[measured] LaRh2 (C15 Cu2Mg type, Fd-3m, 24 atoms per cell): unit-cell volume = 445.9 Å³
[measured] FePt3 (cP4, Pm-3m, 4 atoms per cell): unit-cell volume = 59.32 Å³
[measured] MoPt2 (Immm, 6 atoms per cell, diffraction): unit-cell volume = 90.33 Å³
[measured] K3TmV2O8 (P-3m1, 14 atoms per cell, single crystal, 293 K, single-crystal X-ray diffraction): unit-cell volume = 228.1 Å³
[measured] Mg2TiO4 (qandilite, Fd-3m, Z = 8, powder, 673 K, high-temperature XRD): unit-cell volume = 607.9 Å³
[measured] SrH4Cl2O2 (C2/c, Z = 4, 300 K, diffraction): unit-cell volume = 483.4 Å³
[measured] CaMnGe (P4/nmm, 6 atoms per cell, diffraction): unit-cell volume = 130.1 Å³
[measured] Eu3Cu8Sn4 (P63mc, 30 atoms per cell, 293 K, diffraction): unit-cell volume = 578.2 Å³
[measured] EuTiO3 (cubic perovskite, Pm-3m, Z = 1): unit-cell volume = 59.5 Å³
[measured] NaErS2 (R-3m, hexagonal axes, Z = 3, diffraction): unit-cell volume = 268.5 Å³
[measured] LaB6 (cubic hexaboride, Pm-3m, 7 atoms per cell, 300 K, neutron powder diffraction): unit-cell volume = 71.79 Å³
[measured] Be3Al2Si6O18 (beryl, P6/mcc, 58 atoms per cell, alkali-free natural beryl): unit-cell volume = 673.6 Å³